First-principles data

| Formula | Space group | Theory | Remark | Result | measured |
|---|---|---|---|---|---|
| AlCuSc2 | Fm-3m, No. 225 | r²SCAN | - | ΔE_hull 43 meV per atom; E_coh 4.24 eV per atom; N(EF) 0.62 per eV per atom; bare Sommerfeld coefficient 5.84 mJ/(mol K²); mass density 4.06 g/cm³ | - |
| Nb3As | Pm-3n, No. 223 | PBEsol+DMFT | - | γ 4.072 mJ/(mol K²) | - |
| V5Nb5Ge6 | Amm2, No. 38 | r²SCAN | - | ΔE_hull 26 meV per atom; E_coh 5.41 eV per atom; N(EF) 0.54 per eV per atom; bare Sommerfeld coefficient 20.5 mJ/(mol K²); mass density 7.85 g/cm³ | - |
| ordered Rb0.5Li0.5F | C2/c, No. 15 | r²SCAN | - | constant-volume heat capacity (Cv, 50 K) 13.4 J/(mol K); constant-volume heat capacity (Cv, 100 K) 25.2 J/(mol K); constant-volume heat capacity (Cv, 200 K) 37.2 J/(mol K); constant-volume heat capacity (Cv, 298 K) 42.6 J/(mol K); constant-volume heat capacity (Cv, 600 K) 47.8 J/(mol K); constant-volume heat capacity (Cv, 1000 K) 49.0 J/(mol K) | - |
| MgAu2Zn6 | C2/m | r²SCAN | - | ΔE_hull 47 meV per atom; E_coh 2.11 eV per atom; N(EF) 0.26 per eV per atom; bare Sommerfeld coefficient 5.49 mJ/(mol K²); mass density 9.36 g/cm³; SOC-corrected formation energy -0.186 eV per atom | - |
| amorphous W50N39Si11 | - | r²SCAN | a learned potential made the glass | vibrational entropy S_vib at 300 K 2.83 k_B per atom; E_ZPE 61.4 meV per atom | - |
| Sc5WRu6 | Cmmm | r2SCAN, harmonic | - | upper-to-lower edge frequency ratio of the lowest phonon band gap (r2SCAN, 1 if no gap) 1; zero-point energy EZP from r2SCAN phonons 35.5 meV per atom; lattice vibrational entropy (r2SCAN, T = 298 K) 354 J/(mol K) | - |
| akimotoite (MgSiO3) | R-3 | r²SCAN | - | lattice vibrational entropy at 50 K 0.5 J/(mol K); lattice vibrational entropy at 100 K 5.5 J/(mol K); lattice vibrational entropy at 200 K 27.5 J/(mol K); lattice vibrational entropy at 298 K 53.5 J/(mol K); lattice vibrational entropy at 600 K 120.5 J/(mol K); lattice vibrational entropy at 1000 K 179.0 J/(mol K) | standard entropy = 53.7 J/(mol K) (298.15 K, thermal relaxation calorimetry) |